At the HSE level, Cu3SbTe4 [I-42m] (remark: doubtful: it includes the strain energy of another functional's geometry) shows a ΔHf of -0.16 eV atom⁻¹.
According to r²SCAN, an a-SiO₂/mostly crystalline HfO₂ interface with a 75/25 Ta/Ga mixed-oxide layer (remark: a learned potential made the glass) has a ΔVt of -0.124 V, an increase in total thickness (Δd) of 3.027 Å and an energy per cation relative to the crystalline oxide of 0.250 eV.
According to r²SCAN with HSE06 band edges, La on Sr's site in SrBiO2Br [Cmcm] (remark: further charges may be stable) has an unpaired electron count at charge +1 of 0.00 and an unpaired electron count at charge 0 of 1.
At the GGA-PBEsol level, Sn₃HgPb₂Se₆ [C2/m, monoclinic] (uniaxial strain ∥ [010]: -2%) shows an E_strained − E_unstrained of 1.374 meV/atom and a uniaxial stress σ (positive in tension) of -0.733 GPa.
At the r²SCAN level, Ir₅Ca₂B₄ [Fmmm, orthorhombic] shows a wavelength of the dip in reflectivity of 630 nm and a reflectivity at the dip of 45 %.
At the MACE-MPA-0 (machine-learned potential) level, Co3In2 [P4/mmm] shows a ΔHf of 0.15 eV atom⁻¹.
According to r²SCAN, HfY₂O₅ [C2/c, monoclinic] (remark: without LO-TO splitting) has an ω_max(Γ) of 717 cm^-1.
According to r²SCAN+rVV10, cinnabar mercuric telluride has an atomic volume of 30.8 Å³/atom. In the lab, HgTe (F-43m) shows a volume of 33.85 Å³/atom (diffraction).